cubic calcium yttrium telluride (CaY2Te4) (Fd-3m) / r2SCAN+rVV10, with polar phonons by Feynman's polaron / Fröhlich polaron mass for electrons 0.615 m₀ / Fröhlich polaron mass for holes 2.006 m₀
trigonal La2GeF2 (P-3m1) / r²SCAN / calculated lowest direct bandgap 0.68 eV
trigonal BiI3 (bismuth iodide) (P-3m1) / PBE / net magnetization 0.00 μ_B/atom
hexagonal intermetallic TaWCo6 (P-6m2) / r²SCAN / frequency of the lowest Γ-point optical mode (negative values denote imaginary frequencies) 107.7 cm-1
tetragonal ordered ZnTe0.5Se0.5 (P-4m2) / r2SCAN+rVV10 / atomic volume 25.3 A^3/atom
delafossite CuAlO2 (R-3m) / AM05 / calculated E_gap 1.98 eV
trigonal TiSiC2 (P3m1) / PBEsol / frequency of the lowest Γ-point optical mode (negative values denote imaginary frequencies) 200.3 cm-1
In (I4/mmm) / PW91 / density of states within about 0.2 eV of the Fermi energy 0.468 states/eV per atom / average v_F 14.26 10⁵ m/s / direction-averaged ω_p 9.990 eV / unscreened plasma energy in the basal plane 10.07 eV / Drude plasma energy ħω_p along the c axis 9.834 eV / ⟨ρλ⟩ (orientational average) 7.551 10⁻¹⁶ Ω m² [experiment: plasma energy 10.9 eV (unrestricted Drude plus two-Lorentz fit)]
Sr3(BO3)2 (R-3c) / DD-r2SCANH with spin-orbit coupling / calculated E_gap 8.25 eV
rhombohedral indium niobium fluoride (InNbF6) (R-3) / r2SCAN+rVV10 / calculated lowest direct bandgap 2.85 eV
trigonal W2NbCN2 (P3m1) / r²SCAN / enthalpy of formation -0.53 eV per atom
fluorite-type cobalt disilicide (Fm-3m) / r²SCAN / enthalpy of formation -0.40 eV per atom [experiment: formation enthalpy -102.9 kJ/mol]